Formula  Space group  Case  Functional  Remark  Result  measured
Mo$_{3}$NbW$_{4}$  Pmmm, #47  -  r²SCAN  metallic, and in good metals electrons carry most of the heat  bulk over shear modulus 2.13; longitudinal sound speed 5.63 km/s; transverse sound speed 3.03 km/s; mean sound speed 3.38 km/s; Debye temperature 399 K; minimum lattice thermal conductivity 1.0 W/(m K)  -
Al$_{2}$ScZn$_{2}$  I4/mmm, #139  -  r²SCAN  -  absorption of a small sphere in water (400 to 700 nm) 11 μm²/μm³; absorption of a small sphere in water (700 to 1350 nm) 4.0 μm²/μm³  -
BaMnSe$_{3}$  C2/c, #15  -  r2SCAN+rVV10  -  energy above hull 26 meV/atom; cohesive energy 4.11 eV/atom; density 5.67 g/cm³  -
CaP$_{2}$SrZn  Cmc2$_{1}$, #36  -  r²SCAN  -  density 3.46 g/cm³; energy above competing phases 61 meV/atom; cohesive energy 3.53 eV/atom  -
Ge$_{5}$Ir$_{3}$Pr$_{2}$  Ibam, #72  -  r²SCAN  -  mean Bader charge (Pr) 1.62 e; mean Bader charge (Ir) -1.15 e; mean Bader charge (Ge) 0.04 e  -
B2 RuV  Pm$\bar{3}$m, #221  -  r²SCAN  -  volume 13.5 Å³ per atom  volume 13.37 Å³/atom (diffraction)
CO$_{5}$Sr$_{3}$  I4/mcm, #140  sulfur replacing oxygen, at fractional coordinates (0.12, 0.62, 0.33), position 16l  r2SCAN with HSE06 band edges  -  unpaired electrons (charge +3) 1; unpaired electrons (charge +2) 0.00; unpaired electrons (charge 0) 0.00; unpaired electrons (charge -2) 0.00  -
Y6C3S  P21/m  -  r²SCAN  -  states at the Fermi level 0.35 per eV per atom  -
La6RhIrPt2  R3  -  r²SCAN  -  interband ε2 (3 eV) 12; interband ε2 (5 eV) 8.2  -
AsNSr$_{2}$Zn  P2$_{1}$/m, #11  conduction electrons  r2SCAN + SOC  The undoped crystal's own electrons and holes change the coefficient by 10 μV/K or more up to 10¹⁸ per cm³ at 900 K, and the second set's often at heavier doping and lower temperature too. Those values hang on the gap, and on giving electrons and holes the same relaxation time. r2SCAN usually makes a gap too narrow  highest power factor over relaxation time (300 K) 15 ×10¹⁰ W/(m K² s); highest power factor over relaxation time (600 K) 32 ×10¹⁰ W/(m K² s); highest power factor over relaxation time (900 K) 46 ×10¹⁰ W/(m K² s)  -
PaV3O6  R3  -  r2SCAN + SOC  -  spin magnetisation 0.20 T  -
Sc3AlN  Cmmm  -  HSE06  -  formation energy -1.10 eV per atom  -